- Mo₂Zn₃O₉ (P2₁/m, no. 11), Se at an interstitial site: the study of a defect (r2SCAN, against HSE06's band edges) defect formation enthalpy at mid-gap E_F under the growth conditions most favourable to the defect 2.46 eV, ΔE_f of the interstitial (E_F at mid-gap, μ of the pure element) 2.46 eV
- Tc₂SrO₈ (R3̄, no. 148): r²SCAN E_f -2.0 eV per atom
- GaZn₂Ca₂ (C2/m, no. 12): r²SCAN bulk modulus B_0 45 GPa
- Ni₁₂Sc₂P₇ (P6̄, no. 174), compare: mixture: GGA-PBEsol volume calculated with the PBEsol functional 11.57 Å^3/atom, PBEsol formation energy -0.852 eV per atom [expt.: volume 12.20 Å³/atom (295 K, diffraction)]